DFT results

[DFT (r2SCAN)] Ca2Au2Pb (space group P4/mbm), (100) surface, ending in Pb over Au: work function φ = 4.1 eV
[DFT (r2SCAN)] Ag4Te5S (space group Pmmn), (111) surface: work function φ = 5.1 eV
[DFT (r2SCAN)] HfCo2Ga5 (space group I4/mmm), (100) face, 9.8 Å thick film: work function φ = 4.5 eV
[hybrid DFT (HSE06)] Ca2MgPt2, slab cut parallel to the (100) plane, around 9 angstroms thick, outermost calcium swapped out for cadmium: work function φ = 3.8 eV
[DFT (r2SCAN)] Ir3Ge7 (space group Im-3m), (110) surface, ending in half a plane of Ge over IrGe: work function φ = 4.5 eV
[DFT (r2SCAN)] Mg6Pd3Sn (space group C2/c), (11-1) surface: work function φ = 4.0 eV
[r2SCAN+rVV10] AgCoTe4 (space group C2/m), (20-1) face, half a layer of Te termination above Te and Co: work function φ = 4.6 eV
[DFT (r2SCAN)] Hf2Ni (space group I4/mcm), (112) face, spin polarization neglected: work function φ = 3.8 eV
[DFT (r2SCAN)] Ni2Pt3 (space group P-1), (013) face: work function φ = 5.2 eV
[r2SCAN+D4] Zr2CI2 (space group R-3m), (0001) surface: work function φ = 3.8 eV
[DFT (r2SCAN)] LiSnTe2 (space group R-3m), (10-14) face: work function φ = 4.8 eV
[rev-vdW-DF2] TaSe2 (space group P-6m2), isolated sheet, 4-layer-thick film (remark: doubtful: the cells may differ in a second way, such as a distortion that only some of them made, so their differences needn't come from the stated change): work function φ = 5.7 eV; vs expt.: TaSe2 (P63/mmc): work function = 5.5 eV (film, 4 layers, in-situ ultraviolet photoemission)
[DFT (r2SCAN)] TaCrGe (space group P-62m), (10-10) surface, 17.4 Å film (remark: doubtful): work function φ = 4.4 eV
[DFT (r2SCAN)] TaMo2Te4 (space group P-1), (001) surface: work function φ = 4.9 eV
[DFT (r2SCAN)] TaNb4Mo5 (space group P4/mmm), (001) face, Nb termination above Mo, Nb, Mo, Nb, Mo and Nb: work function φ = 3.8 eV
[optB86b-vdW] LuTe3 (space group Cmcm), (010) surface: work function φ = 4.9 eV
[DFT (r2SCAN)] cubic SrMn7O12, (100) face, SrMn3O4 termination above 4 O: work function φ = 2.7 eV
[PBEsol+SOC] UCu2Ge2 (space group I4/mmm), (100) face, 4.0 Å thick film: work function φ = 4.3 eV
[BEEF-vdW] Zr2Ta3Ge4 (space group P21/c), (010) face, 13.9 Å thick film: work function φ = 3.9 eV
[DFT (r2SCAN)] Y5Al (space group P4/mmm), (100) surface, ending in half a plane of Y over Y2Al: work function φ = 3.1 eV
[DFT (r2SCAN)] tetragonal CaSi2, (001) face, Si termination above Si: work function φ = 5.1 eV
[DFT-PBEsol] Ag3SiTe4 (space group I-42m), (100) face, 15.4 Å thick film: work function φ = 4.5 eV
[r2SCAN+D3(BJ)-ATM] MgCu2 (space group P63/mmc), (10-10) face, 8.5 Å thick film: work function φ = 3.7 eV
[r2SCAN+D4] HfZr (space group R-3m), (01-18) face: work function φ = 4.0 eV
[DFT-PBEsol] In3Ga2As3Sb2 (space group Imm2), (010) face, 6.5 Å thick film (remark: doubtful): work function φ = 4.5 eV
[vdW-DF2] Ir2B3 (space group P63/mmc), (10-10) face, 8.0 Å thick film: work function φ = 5.4 eV
[r2SCAN+rVV10] Ti4GaC2 (space group Cmcm), (130) face: work function φ = 4.1 eV
[DFT (r2SCAN)] EuPtAs (space group I41md), (001) face, half a layer of Pt termination above Eu: work function φ = 3.6 eV
[DFT (r2SCAN)] Sc4SbS3 (space group P63/mmc), (10-11) face, Sb (out of ScSb) termination above Sc, Sc, S, ScS, ScSb, S, Sc (out of ScSb) and Sc: work function φ = 3.5 eV
[DFT-PBEsol] SrCa3Zn (space group Cm), (010) surface, 4.1 Å film: work function φ = 2.6 eV
[DFT (r2SCAN)] C49 HfGe2, (010) face: work function φ = 4.3 eV
[DFT (r2SCAN)] Nb4Co4Si7 (space group I4/mmm), (100) face, 2 Si termination above Si: work function φ = 4.8 eV